DFT results

GaLiCo$_4$Ge$_2$ (P4/mmm, #123), superlattice period 1 + 1 by PBEsol+DMFT => linear specific heat coefficient γ 15.592 mJ/(mol K²)
fergusonite samarium niobate (SmNbO4) by r2SCAN meta-GGA => phonon entropy at 50 K 7.8 J/(mol K), phonon entropy at 100 K 30.6 J/(mol K), phonon entropy at 200 K 79.8 J/(mol K), phonon entropy at 298 K 121.2 J/(mol K), phonon entropy at 600 K 210.6 J/(mol K), phonon entropy at 1000 K 283.2 J/(mol K)
a-Ge$_3$Si$_3$Se$_4$ by r²SCAN+rVV10 (remark: a learned potential made the glass) => phonon contribution to the entropy at 300 K 3.98 k_B per atom, vibrational zero-point energy 38.1 meV atom⁻¹
a-AsTeSe (atomic ratio As:Te:Se = 30:25:45) by r²SCAN+rVV10 (remark: a learned potential made the glass) => phonon contribution to the entropy at 300 K 5.38 k_B per atom, vibrational zero-point energy 23.3 meV atom⁻¹
FeMoTi (Imma, #74), in the unit cell of ScMoFe by PBEsol+DMFT => linear specific heat coefficient γ 10.719 mJ/(mol K²)
PtTa$_2$S$_7$ (C2/m, #12) by r²SCAN+rVV10 => E_above_hull 37 meV atom⁻¹, atomisation energy per atom 5.30 eV atom⁻¹, D(E$_F$) 0.08 per eV per atom, unrenormalized Sommerfeld coefficient γ$_0$ 1.9 mJ/(mol K²), mass density 6.59 g/cm3, formation energy E$_f$ calculated with spin–orbit coupling (SOC) -0.857 eV atom⁻¹
Mn$_2$YGe$_2$ (I4/mmm, #139) by r2SCAN meta-GGA => heat capacity at constant pressure (T = 300 K) 121.5 J/(mol K), specific heat c at T = 300 K 0.353 J/(g K), electronic part of the specific heat 1.5 J/(mol K)
cubic Laves phase Pt$_2$La by PBEsol + SOC => electron–phonon coupling constant λ 0.23, relative contribution of the three lowest phonon branches to λ 24 %, SC transition temperature (Tc) 0.00 K, anisotropic superconducting transition temperature 0.00 K, γ (with electron-phonon mass enhancement) 3.1 mJ/(K² mol of formula units), DOS at E$_F$ summed over both spin channels 0.36 per eV per atom [expt.: superconducting temperature 0.46 K, Sommerfeld coefficient 1.17 mJ/(mol K²) (low-temperature heat capacity)]
Rh2VO6 (P321) by r2SCAN meta-GGA => E_above_hull 44 meV atom⁻¹, atomisation energy per atom 5.13 eV atom⁻¹, D(E$_F$) 0.39 per eV per atom, unrenormalized Sommerfeld coefficient γ$_0$ 8.37 mJ/(mol K²), mass density 6.50 g/cm3
a-Zr$_{18}$Hf$_9$Ti$_{6.3}$O$_{66.7}$ by r²SCAN+rVV10 (remark: a learned potential made the glass) => phonon contribution to the entropy at 300 K 2.26 k_B per atom, vibrational zero-point energy 69.5 meV atom⁻¹
ZrMgP$_2$ (R-3m, #166) by DFT (PBEsol) => wavenumber of the lowest-lying optical phonon at the Brillouin zone centre (negative if imaginary) 146.1 cm-1, directionally averaged linear coefficient of thermal expansion (CTE) at 300 K 10.68 ppm/K, Grüneisen parameter at 300 K 1.505, C$_p$(300 K) 92.04 J/(mol K), S(298.15 K) 108.72 J/(mol K)
Ga$_5$Zn$_{12}$Ca$_2$ (R-3m, #166) by r2SCAN meta-GGA => E_above_hull 85 meV atom⁻¹, atomisation energy per atom 2.06 eV atom⁻¹, D(E$_F$) 0.20 per eV per atom, unrenormalized Sommerfeld coefficient γ$_0$ 8.9 mJ/(mol K²), mass density 6.42 g/cm3
Sn3Te2Se (Immm) by r²SCAN+rVV10 => E_above_hull 29 meV atom⁻¹, atomisation energy per atom 3.34 eV atom⁻¹, D(E$_F$) 0.009 per eV per atom, unrenormalized Sommerfeld coefficient γ$_0$ 0.12 mJ/(mol K²), mass density 6.35 g/cm3, formation energy E$_f$ calculated with spin–orbit coupling (SOC) -0.307 eV atom⁻¹
PtCo$_6$Ge$_4$ (P3m1, #156) by PBEsol+DMFT => linear specific heat coefficient γ 61.19 mJ/(mol K²)
Ga$_2$Pt$_5$Sr (Immm, #71) by r2SCAN meta-GGA => E_above_hull 22 meV atom⁻¹, atomisation energy per atom 5.23 eV atom⁻¹, D(E$_F$) 0.31 per eV per atom, unrenormalized Sommerfeld coefficient γ$_0$ 5.84 mJ/(mol K²), mass density 14.06 g/cm3, formation energy E$_f$ calculated with spin–orbit coupling (SOC) -0.708 eV atom⁻¹
Cu$_4$Ca$_3$Ge$_4$ (Immm, #71) by r2SCAN meta-GGA => E_above_hull 40 meV atom⁻¹, atomisation energy per atom 3.82 eV atom⁻¹, D(E$_F$) 0.44 per eV per atom, unrenormalized Sommerfeld coefficient γ$_0$ 11.4 mJ/(mol K²), mass density 5.57 g/cm3
Al$_5$NiHf (P4/mmm, #123) by PBEsol+DMFT => linear specific heat coefficient γ 5.915 mJ/(mol K²)
Mg$_3$Ca (P6$_3$/mmc, #194) by r2SCAN meta-GGA => S(298.15 K) 137.12 J/(mol K)
AlCu$_3$S$_4$ (I-42m, #121), uniaxial ε_[001] = +2.25%, ε$_⊥$ = 0 by PBEsol+DMFT => linear specific heat coefficient γ 15.208 mJ/(mol K²)
InZn$_2$Ti$_5$ (I4/mmm, #139) by r2SCAN meta-GGA => E_above_hull 15 meV atom⁻¹, atomisation energy per atom 3.81 eV atom⁻¹, D(E$_F$) 0.57 per eV per atom, unrenormalized Sommerfeld coefficient γ$_0$ 10.72 mJ/(mol K²), mass density 5.98 g/cm3
HfSrP$_2$ (R3m, #160) by r2SCAN meta-GGA => E_above_hull 79 meV atom⁻¹, atomisation energy per atom 5.05 eV atom⁻¹, D(E$_F$) 0.11 per eV per atom, unrenormalized Sommerfeld coefficient γ$_0$ 1.00 mJ/(mol K²), mass density 5.92 g/cm3, formation energy E$_f$ calculated with spin–orbit coupling (SOC) -1.321 eV atom⁻¹
Pt$_4$NiFe$_4$ (I4/mmm, #139) by r2SCAN meta-GGA => E_above_hull 88 meV atom⁻¹, atomisation energy per atom 5.35 eV atom⁻¹, D(E$_F$) 0.78 per eV per atom, unrenormalized Sommerfeld coefficient γ$_0$ 16.47 mJ/(mol K²), mass density 14.39 g/cm3, formation energy E$_f$ calculated with spin–orbit coupling (SOC) -0.221 eV atom⁻¹
Mg$_5$ScY$_6$ (Immm, #71) by r2SCAN meta-GGA => E_above_hull 32 meV atom⁻¹, atomisation energy per atom 3.17 eV atom⁻¹, D(E$_F$) 1.11 per eV per atom, unrenormalized Sommerfeld coefficient γ$_0$ 31.4 mJ/(mol K²), mass density 3.45 g/cm3
MgRh2PdC (P4/mmm) by r2SCAN meta-GGA => E_above_hull 59 meV atom⁻¹, atomisation energy per atom 5.11 eV atom⁻¹, D(E$_F$) 0.16 per eV per atom, unrenormalized Sommerfeld coefficient γ$_0$ 1.90 mJ/(mol K²), mass density 8.62 g/cm3
Sr2Mg6Si3 (P-62m) by r2SCAN meta-GGA => E_above_hull 60 meV atom⁻¹, atomisation energy per atom 2.79 eV atom⁻¹, D(E$_F$) 0.31 per eV per atom, unrenormalized Sommerfeld coefficient γ$_0$ 7.9 mJ/(mol K²), mass density 2.50 g/cm3
V$_2$NbBaO$_8$ (C2/m, #12) by r²SCAN+U => E_above_hull 65 meV atom⁻¹, D(E$_F$) 0.15 per eV per atom, unrenormalized Sommerfeld coefficient γ$_0$ 4.3 mJ/(mol K²), mass density 3.94 g/cm3
ZrOTe (P4/nmm, #129) by r²SCAN+rVV10, harmonic, at constant volume => r²SCAN-calculated harmonic lattice heat capacity C$_v$ at 298 K 64.8 J/(mol K)
Pd$_2$Sn with 8 of 16 Pd atoms replaced by Pt and 3 of 8 Sn atoms by Zn by r2SCAN meta-GGA => ΔV/V on formation from the elements -9.39 %, formation energy -0.5177 eV/atom, ΔE vs. competing phases 0.0312 eV/atom
YMgCu4 (F-43m) by r2SCAN meta-GGA => C$_V$ at 50 K 41.4 J/(mol K), C$_V$ at 100 K 97.8 J/(mol K), C$_V$ at 200 K 133.2 J/(mol K), C$_V$ at 298 K 141.6 J/(mol K), C$_V$ at 600 K 147.6 J/(mol K), C$_V$ at 1000 K 148.8 J/(mol K)
YInSn (P3m1) by r2SCAN meta-GGA => E_above_hull 138 meV atom⁻¹, atomisation energy per atom 3.76 eV atom⁻¹, D(E$_F$) 0.09 per eV per atom, unrenormalized Sommerfeld coefficient γ$_0$ 0.63 mJ/(mol K²), mass density 6.51 g/cm3, formation energy E$_f$ calculated with spin–orbit coupling (SOC) -0.504 eV atom⁻¹
PtAgSbO$_6$ (P-31c, #163) by r2SCAN meta-GGA => E_above_hull 93 meV atom⁻¹, atomisation energy per atom 3.88 eV atom⁻¹, D(E$_F$) 0.30 per eV per atom, unrenormalized Sommerfeld coefficient γ$_0$ 6.30 mJ/(mol K²), mass density 7.94 g/cm3, formation energy E$_f$ calculated with spin–orbit coupling (SOC) -0.767 eV atom⁻¹
C$_8$H$_7$Cl$_4$N$_2$O$_2$ (P2$_1$/m, #11) by r²SCAN+rVV10 => E_above_hull 259 meV atom⁻¹, atomisation energy per atom 4.57 eV atom⁻¹, D(E$_F$) 0.05 per eV per atom, unrenormalized Sommerfeld coefficient γ$_0$ 2.5 mJ/(mol K²), mass density 1.92 g/cm3